First-principles data

compound; space group; system; theory; remark; result; experiment
SnRbSbI6; P312; -; r²SCAN+rVV10; -; "energy above hull 49 meV/atom; cohesive energy 2.44 eV/atom; density 4.32 g/cm³; formation energy with spin-orbit coupling -0.668 eV/atom"; -
Y3RhPd2In3; P-62m; -; DFT (r2SCAN); -; states at the Fermi level 0.81 per eV per atom; -
La2H4Se; R-3m; -; DFT (r2SCAN); -; "electron density of states mass 3.6 m_e; effective density of conduction states at 300 K 1.7e+20 per cm³; distance to the next conduction band 0.23 eV; hole mass 0.56 m_e; hole density of states mass 0.87 m_e; effective density of valence states at 300 K 2e+19 per cm³"; -
LaMgNi4; F-43m; -; DFT (r2SCAN); -; "site moments (La) -0.05 μB; site moments (Ni) 0.24 μB"; -
cubic MnSrO3; -; -; r²SCAN+U and HSE06; -; "electronic permittivity 7.28; ionic permittivity 86.9; refractive index 2.70; birefringence 0.000; reflectance below the gap 0.211; electronic polarisability 8.85 Å³ per formula unit"; electronic permittivity 7.6 (cubic perovskite, ceramic, 300 K, infrared reflectivity above the phonon frequencies)
Zn2HgTe3; Imm2; -; DFT-LDA; without LO-TO splitting; top optical phonon 194 cm⁻¹; -
Zr3PdNi3P4; Pm; on the lattice of Zr3PdNi3As4; DFT (r2SCAN); -; density of states within about 0.4 eV of the Fermi level 0.340 states/eV per atom; -
Cd4Te2SeS; I-4; -; DFT (r2SCAN); -; "density 5.48 g/cm³; energy above competing phases 16 meV/atom; cohesive energy 2.45 eV/atom"; -